Crystal, Space group, System, Method, V/N [Å3/atom], observed
ZnTe, F-43m, -0.8% uniaxial strain along [111], LDA, 28, unstrained ZnTe (F-43m): volume = 28.08 Å³/atom (diffraction)
orthorhombic B1 Cu1 Hg2 S2 Se2, Pmn21, -, SevenNet-l3i5 (machine-learned potential), 22, -
tetragonal Na2 Rb2 Se1 Te1, P4mm, -, PBEsol, 33, -
SrCaF2, R-3m, -, r2SCAN, 23, -
tetragonal Co4 Ni4 Pt1, I4/mmm, +2.4% uniaxial strain parallel to [100], r2SCAN, 11, -
orthorhombic Co1 Mn5, Pmmm, -, PBEsol, 10, -
orthorhombic Ni1 O6 Sc3, Ibca, -, r²SCAN+U, 11, -
orthorhombic Al1 As4 In4 Sb1, Imm2, -, GAM, 31, -
tetragonal Au1 Nb7, P4/mmm, -, r2SCAN, 18, -
NiPd2Sn4, C2/m, -, r2SCAN, 20, -
monoclinic Ag2 Cd1 Se1 Si1 Te3, Cm, -, HSE06, 30, -
tetragonal C1 Cs1 Li1 N2, P4/nmm, -, r²SCAN+rVV10, 18, -
rhombohedral Nb2 Ru1 Ta1 W4, R-3m, -, PBEsol, 16, -
hexagonal LiO, P63/mmc, -, PET-MAD-S 1.6 (machine-learned potential), 8, volume = 8.47 Å³/atom (diffraction)
AgPdGa, P-6m2, -, PBEsol, 15, -
monoclinic Ag2 Cd1 Ge1 Se2 Te2, C2, "biaxial ε∥ = +0.75%, (100) plane", HSE06, 30, -